Simulation summary

- tetragonal Th2N2Te (101) on top of cubic GaAs (111)B: r²SCAN+rVV10 with HSE06 band edges band offset VBM(Th2N2Te) − VBM(GaAs) -0.914 eV, band offset CBM(Th2N2Te) − CBM(GaAs) -0.174 eV
- Ni-Au-Ga compound Ni3Au2Ga8 (space group Cmmm, #65): DFT (r2SCAN) mean Bader effective charge QB of Ni -0.45 e, mean Bader effective charge QB of Au -0.98 e, mean Bader effective charge QB of Ga 0.41 e
- titanium iron arsenide Ti6FeAs2 (space group P-62m, #189): DFT (r2SCAN) (remark: metallic, and in good metals electrons carry most of the heat) ratio of bulk modulus to shear modulus 1.79, speed of sound (longitudinal) 6.49 km/s, shear-wave speed cs 3.67 km/s, Debye sound velocity vD 4.09 km/s, Debye temperature (ΘD) 488 K, glass limit of κ_lat 1.2 W/mK
- amorphous lanthanum hafnium oxynitride (Hf/(La+Hf) = 0.38, N/(N+O) = 0.35): r²SCAN+rVV10 (remark: a learned potential made the glass) dielectric constant (electronic part) 5.13, static permittivity εs 23.7
- PaMnH6 (space group R-3m): r²SCAN shifted to the HSE06 gap calculated onset energy in excess of the band gap Eg 0.53 eV, direct absorption onset at α = 10 μm⁻¹ 1.94 eV, absorption coefficient at 589 nm from direct transitions 61 per μm, ideal solar cell efficiency η (thickness L = 0.5 μm, direct absorption) 17.3 %
- sodium calcium uranium fluoride Na2CaUF8 (space group I-4m2, #119), neutral Na vacancy, site 2a at 0 0 0, Na-rich: r²SCAN+U change in total magnetic moment -1 Bohr magnetons
- CuZn2InSe4 (space group I-42m), Al on Zn's site, in the growth that favours it most: r²SCAN with HSE06 band edges midgap formation energy 0.09 eV
- interface of Zn0.1875Cd0.8125S0.625Se0.375 with Hg0.3125Zn0.6875S0.6875Se0.3125 on a (110) GaAs substrate: HSE06 with spin–orbit coupling band offset CBM(Hg0.3125Zn0.6875S0.6875Se0.3125) − CBM(Zn0.1875Cd0.8125S0.625Se0.375) -0.0674 eV, band offset VBM(Zn0.1875Cd0.8125S0.625Se0.375) − VBM(Hg0.3125Zn0.6875S0.6875Se0.3125) 0.00187 eV, calculated energy gap of Zn0.1875Cd0.8125S0.625Se0.375 1.83 eV, calculated energy gap of Hg0.3125Zn0.6875S0.6875Se0.3125 1.77 eV
- Ni-Au-Al compound Ni4AuAl3 (space group P4/mmm, #123): DFT (r2SCAN) bulk modulus B0 180 GPa
- Ni-Ir-Sn compound Ni2IrSn4 (space group C2/m, #12), Sn-119 Moessbauer spectrometry: DFT (r2SCAN) mean isomer shift δ with respect to CaSnO3 or SnO2 1.88 mm/s
- Sn2S2SeTe (space group P21/m): AM05 density of electronic states g(E) within roughly 0.4 eV on either side of the Fermi level 0.182 states/eV per atom
- KBaSnNbO6 (space group F-43m, #216), O vacancy: the study of a defect in HSE06 (with r²SCAN's lattice and size correction) donor ionisation energy EC − ED calculated with HSE06 2.13 eV, defect acceptor charge transition level (CTL) relative to EV from the HSE06 hybrid functional 4.07 eV, distance of the deepest anion-vacancy transition level from the closest band edge in HSE06 2.13 eV
- GeSb4Se7 (space group P-3m1, #164): HSE06 with spin-orbit coupling E_inv (HSE06, negative for inverted bands) 0.01 eV, bandgap calculated using HSE06 with SOC 0.00 eV, topological energy gap from the HSE06 hybrid functional 0.00 eV
- La4InC (space group Cmcm): DFT (r2SCAN) (remark: elastically unstable) stiffness matrix element C11 99.8 GPa, stiffness matrix element C12 26.0 GPa, stiffness matrix element C13 18.2 GPa, stiffness matrix element C22 37.4 GPa, stiffness matrix element C23 10.6 GPa, stiffness matrix element C33 83.8 GPa
- CdAl4P4Se (space group R3m, #160): DFT-PBEsol electron band mass 0.35 m0
- delafossite CuFeO2 (space group R-3m): DFT-PBEsol (remark: without LO-TO splitting) highest Γ-point phonon frequency 679 cm⁻¹; vs measured: highest zone-centre phonon 692 cm⁻¹ (delafossite 3R rhombohedral, single crystal, 300 K, polarized micro-Raman)
- La-Ir-Ag-Zn compound La2IrAgZn4 (space group Amm2, #38): DFT (r2SCAN) absorptive part of the interband relative permittivity at 3 eV 12, absorptive part of the interband relative permittivity at 5 eV 6.4
- Ti-Ta-Ni compound Ti3TaNi2 (space group P4/mmm, #123): DFT (r2SCAN) DOS at the Fermi level 1.09 per eV per atom
- strontium hafnium cobalt phosphide SrHf2CoP4 (space group Cmmm, #65): DFT (r2SCAN) average volume per atom 18.2 Å³/atom
- cubic K (110) contact on orthorhombic LaLuO3 (001): r²SCAN+rVV10 with HSE06 band edges (remark: this method failed a lab check: a barrier's change between two metals on one substrate) Schottky barrier to the conduction band 2.65 eV, Schottky barrier to the valence band 3.91 eV
- Cu-In-Sn compound Cu6InSn (space group P-6m2, #187), +1.5% biaxial strain in the (0001) plane: DFT (r2SCAN) strain component in the direction normal to (0001) -1.209 %
- AgAlSiSe4 (space group I-4, #82), Ti atom occupying an Al lattice site: DD-RSH-CAM transition level ε(+1/0) measured down from the CBM 3.00 eV, transition level ε(0/−1) measured from the VBM 2.23 eV
- Zn2Hg3SeTe4 (space group Immm, #71): PET-OMat-S (machine-learned potential) (remark: without LO-TO splitting) highest Γ-point phonon frequency 122 cm⁻¹
- Ag2AlBO4 (space group I-4), (101) surface, ending in BO over O, from the bulk band edges: hybrid DFT (HSE06) E_vac − E_CBM 5.44 eV
- Na4TeO5 (space group P-1): hybrid DFT (HSE06) calculated minimum direct band gap 4.24 eV, bandgap calculated with spin–orbit coupling (SOC) 4.09 eV
- K4GaBr7 (space group C2): r²SCAN+rVV10 mean Bader effective charge QB of K 0.85 e, mean Bader effective charge QB of Ga 1.41 e, mean Bader effective charge QB of Br -0.69 e
- CuAgAu2In2Al2Te8 (space group C2, #5): DFT (r2SCAN) ΔH_mix relative to CuAuInAlTe4 (I-4) and AgAuInAlTe4 (I-4) 2.596 meV per atom
- P63/mmc WS2(0001) on P-43m Cu3VS4(110): r²SCAN+rVV10 ideal work of separation (W_sep) 0.455 J/m^2, shortest interfacial contact distance 2.19 Å, interface dipole barrier -0.453 eV
- Cr3FeIr12 (space group P4/mmm): r²SCAN with spin–orbit coupling magnetic anisotropy energy (MAE) -1.9 meV per magnetic atom
- tungsten molybdenum oxide WMo2O8 (space group P-3m1, #164), +3% biaxial strain in the (001) plane, other dimensions held: PBEsol+DMFT maximum long-time d-shell magnetic moment in the paramagnetic phase 0.124 Bohr magnetons, largest instantaneous d-electron local moment 1.594 Bohr magnetons, quasiparticle mass renormalisation 1.071
- potassium cobalt oxide KCoO2 (space group P4/nmm, #129): DFT (r2SCAN) average volume per atom 14.2 Å³/atom; vs measured: volume 14.36 Å³/atom (diffraction)
- V-Mo-Rh compound V3Mo2Rh (space group P4/mmm, #123), (110)-oriented surface, 6.4 Å film: hybrid DFT (HSE06) density of electronic states g(E) within roughly 0.2 eV on either side of the Fermi level 0.712 states/eV per atom